Computed values

With r²SCAN, we obtain for A15 Nb₃Pb an energy of formation of 0.03 eV per atom. Experiment gives Nb3Pb (Pm-3n) a formation enthalpy of -41.6 kJ/mol (high-temperature direct synthesis calorimetry).
Calculations on γ-Sr₂GeSe₄(010) covered by face-centered cubic Pb(110), lattice match 3 with r2SCAN+rVV10 yield a shortest distance across of 2.95 Å and an interface dipole of 0.602 eV.
Calculations on negative charge carriers (e⁻) in BiMgO₅V [P2₁/c, monoclinic] with r2SCAN + spin-orbit coupling (remark: The electrons are so heavy that they may hop rather than move in bands, which the calculation assumes) yield a highest power factor over relaxation time (300 K) of 9.2 ×10¹⁰ W/(m K² s), a highest power factor over relaxation time (600 K) of 9.3 ×10¹⁰ W/(m K² s) and a highest power factor over relaxation time (900 K) of 8.8 ×10¹⁰ W/(m K² s).
Calculations on skutterudite IrAs₃(110) covered by delafossite PtCoO₂(01-12) with r2SCAN+rVV10 (remark: this method failed a lab check: work of separation) yield a work of separation of 1.53 J/m².
Calculations on zircon-type hafnium orthosilicate with PET-OMAD-S (machine-learned potential) yield a volume of 10.7 Å³ per atom. In experiments on it, the volume is 10.73 Å³/atom (diffraction).
With PBEsol, we obtain for Cu₄InSc [F-43m, cubic] (+2.4% uniaxial strain along [001]) a lowest optical phonon at the zone centre (negative if imaginary) of 101.6 cm⁻¹.
With r2SCAN+rVV10, we obtain for C15H10Cl2N4O2 [P-1] an electrons per atom (filled shells, C 2p) of 2.5, a band centre from the valence band top (filled shells, C 2p) of -5.11 eV, an electrons per atom (filled shells, H 1s) of 0.7, a band centre from the valence band top (filled shells, H 1s) of -5.55 eV, an electrons per atom (filled shells, O 2p) of 4.1 and a band centre from the valence band top (filled shells, O 2p) of -5.12 eV.
Calculations on Ca₂GaSi₃Zn₄ [P-4m2, tetragonal] with r²SCAN yield an absorption of a small sphere in water (400 to 700 nm) of 9.1 μm²/μm³ and an absorption of a small sphere in water (700 to 1350 nm) of 7.3 μm²/μm³.
With AM05, we obtain for BCo₆Ga₂ [P-62m, hexagonal] (no spin) (remark: doubtful: it includes the strain energy of another functional's geometry) an energy relative to the ferromagnetic start of 57.53 meV per Co atom.
With SCAN, we obtain for AuBiMg [P6₃/mmc, hexagonal] an energy of formation of -0.12 eV per atom.
With r2SCAN+rVV10, we obtain for BiMgRbTe₃ [P2₁/m, monoclinic] an electrons per atom (filled shells, Rb 4p) of 6.0, a band centre from the valence band top (filled shells, Rb 4p) of -10.95 eV, an electrons per atom (filled shells, Bi 6s) of 2.0, a band centre from the valence band top (filled shells, Bi 6s) of -10.22 eV, an electrons per atom (filled shells, Bi 6p) of 2.5 and an electrons per atom (filled shells, Te 5s) of 1.9.
Calculations on substitutional Cl on the S site (ClS) in AgPS [Pnma, orthorhombic] (in the growth that favours it most) with r2SCAN with HSE06 band edges yield a formation energy with Fermi level in mid gap of 1.11 eV.
With a calculation of effective masses (r2SCAN on HSE06's structure, without spin-orbit coupling), we obtain for Li2SrSiO4 [P3121] a density-of-states mass of the electrons of 0.66 mₑ, a density-of-states mass of the holes of 9.43 mₑ, a mean hole mass of 6.50 mₑ, an electrons' least distance to the next band, among the states near their edge of 0.46 eV, an electron mass in the lightest direction of 0.67 mₑ and an electron mass in the heaviest direction of 0.68 mₑ.
Calculations on Al₂As₄Ba₃ [Pnma, orthorhombic] (at 600 K) with r2SCAN+rVV10 yield a lattice thermal conductivity within one 100 nm grain (a) of 0.50 W/(m K), a lattice thermal conductivity within one 100 nm grain (b) of 0.66 W/(m K) and a lattice thermal conductivity within one 100 nm grain (c) of 0.55 W/(m K).
With r2SCAN+rVV10, we obtain for C7H8MnO7 [P3221] an energy above hull of 163 meV/atom, a cohesive energy of 4.96 eV/atom and a density of 1.71 g/cm³.
With r2SCAN+rVV10, we obtain for P63/mmc Ti2AlC(0001) on Pnma Sb2S3(100) a shortest distance across of 2.30 Å and an interface dipole of 0.148 eV.